Calculated properties

Crystal	Symmetry	experiment	Method	Formation energy [eV per atom]
α-quartz GeO2	P3_121	formation enthalpy = -1.9 eV/atom (298 K, thermochemical tables)	r²SCAN	-1.76
NiMg2O3	P-3m1	-	r2SCAN+U	-2.44
V3Nb13	Amm2	-	r²SCAN	0.02
CuSiAsTe	R3m	-	SevenNet-0 (machine-learned potential)	-0.04